DFT-r2SCAN run on Mg5Ag4In (#123) finished: colour CIELAB (L*) = 93, colour CIELAB (a*) = 0.00, colour CIELAB (b*) = 1, colour CIELAB (C*) = 1
PET-OMAD-S+D3(BJ) (machine-learned potential) run on La2P2SeS (Pnma) finished: shear modulus (Hill average) = 25.67 GPa, Young's modulus (Hill average) = 66.80 GPa, highest zone-centre vibration of the computed cell = 399.7 cm⁻¹, energy of mixing from LaPS and LaPSe in the Pnma structure = 16.42 meV/atom, Poisson's ratio (Hill average) = 0.301, longitudinal speed of sound in a polycrystal = 4.044 km/s
r2SCAN+rVV10 run on AuPS2 (#8) finished: layer spacing in the crystal = 5.62 Å, shortest contact between layers = 3.28 Å
DFT-r2SCAN run on HgSn4S5 (#166) finished: formation energy = -0.35 eV/atom
Boltzmann equation in r2SCAN run on Ca5Sb2Te2 (#64) finished: share of the lattice thermal conductivity that is tunnelling between modes at 300 K by the Boltzmann equation in r2SCAN = 21.00 %, ratio of the best direction's lattice thermal conductivity to the worst's at 300 K by the Boltzmann equation in r2SCAN = 1.20, lattice thermal conductivity in its worst direction at 300 K by the Boltzmann equation in r2SCAN = 0.83 W/(m K), mean width of the phonons, as a share of their frequency, at 300 K by the Boltzmann equation in r2SCAN = 3.40 %, mean lattice thermal conductivity at 300 K by the Boltzmann equation in r2SCAN = 0.94 W/(m K), mean lattice thermal conductivity in r2SCAN at 300 K in grains of 20 nm = 0.61 W/(m K)
DFT-r2SCAN run on CrPt3 (Pmmn) (remark: not the ground state) finished: density of states within about 0.2 eV of the Fermi level = 1.307 states/eV per atom, spin polarisation near the Fermi level = 62.49 %, largest spin moment on one atom = 2.767 μB; vs lab value: CrPt3 (Pm-3m): ordered moment 2.88 μB (for Cr, polarized neutron diffraction)
MS-PBEl run on Cd3Zn3Se5Te (#156) finished: hole mass (harmonic mean over directions) = 0.283 m_e
r2SCAN with spin–orbit coupling run on CrFeIr2 (#123) finished: orbital moments (spins along c, Cr) = 0.031 μB, orbital moments (spins along c, Fe) = 0.073 μB, orbital moments (spins along a, Cr) = 0.069 μB, orbital moments (spins along a, Fe) = 0.075 μB
r2SCAN with spin–orbit coupling run on CaCu2Si2 (#139) (remark: The undoped crystal's own electrons and holes change the coefficient by 10 μV/K or more up to 10²¹ per cm³ at 300 K, up to 10²¹ at 600 K and up to 10²¹ at 900 K, and the second set's often at heavier doping and lower temperature too. Those values hang on the overlap, and on giving electrons and holes the same relaxation time. r2SCAN can close a real gap) finished: undoped conductivity over relaxation time (300 K) = 710 ×10¹⁸ per Ω m s, undoped conductivity over relaxation time (600 K) = 710 ×10¹⁸ per Ω m s, undoped conductivity over relaxation time (900 K) = 710 ×10¹⁸ per Ω m s
DFT-r2SCAN run on aluminum orthotantalate (#30) finished: mean Bader charge (Al) = 2.60 e, mean Bader charge (Ta) = 3.04 e, mean Bader charge (O) = -1.41 e
DFT-r2SCAN run on boron nitride (#216), uniaxial strain ∥ [001]: -1.2% (remark: without LO-TO splitting) finished: highest zone-center phonon frequency = 1056 cm-1; vs lab value: unstrained BN (zinc blende, F-43m): highest zone-centre phonon 1055 cm⁻¹ (UV Raman)
DFT-r2SCAN run on Pb2CuO2F2 (#69) finished: volume = 15.1 Å³/atom